First-principles data

[r²SCAN+rVV10] 1L Sb2Te3 contacted by Rh(111): ideal work of separation (unrelaxed) = 2.00 J/m^2, vertical distance between the monolayer and the surface = 2.21 Å, contact work function = 5.13 eV, vacuum level shift on adding the 2D layer = -0.642 eV
[r²SCAN] KCu3S2 [C2/m]: volume = 17.7 Å³/atom; vs measured: volume = 18.23 Å³/atom (diffraction)
[r²SCAN shifted to the HSE06 gap] ZnV2S4 [Ima2]: index of refraction for a-polarized light (589 nm) = 2.67, refractive index for 589 nm light polarised parallel to the b-axis = 3.58, index of refraction for c-polarized light (589 nm) = 2.61
[r²SCAN] Pd2AsO6 [P42/mnm]: ρ × λ (worst axis) = 57.9 ×10⁻¹⁶ Ω m²
[r²SCAN] La2Au2Zn3 [C2/m]: orbital-resolved DOS at EF for La 5d (eV⁻¹ per La atom) = 0.95, orbital-resolved DOS at EF for La 4f (eV⁻¹ per La atom) = 0.11, orbital-resolved DOS at EF for Au 5d (eV⁻¹ per Au atom) = 0.063, orbital-resolved DOS at EF for Zn 3d (eV⁻¹ per Zn atom) = 0.006
[SCAN] Al8N2AsP3Sb2 [C2]: theoretical Eg = 1.10 eV
[r²SCAN] Dy2SnS5 [Pbam], at 600 K: median MFP of heat-carrying phonons = 15 nm, median speed of heat-carrying phonons = 2.5 km/s, median lifetime of heat-carrying phonons = 5.6 ps
[r²SCAN] Li3CuH4 [Pmn21]: volume = 9.0 Å³/atom
[r²SCAN] Ba2HfTiS6 [R-3m]: me* in the ab plane = 0.34 mₑ, electron m* (∥ c) = 0.26 mₑ
[r²SCAN] Ba4Rh2In3 [C2/m]: volume = 33.4 Å³/atom
[r²SCAN+rVV10] Rb3Np3SnS8 [R-3m]: energy above the convex hull = 39 meV/atom, cohesive energy (E_coh) = 4.66 eV atom⁻¹, ρ_calc = 5.03 g/cm³
[GW (G₀W₀@HSE06)] OsRuP4 [P2/m]: theoretical Eg = 1.31 eV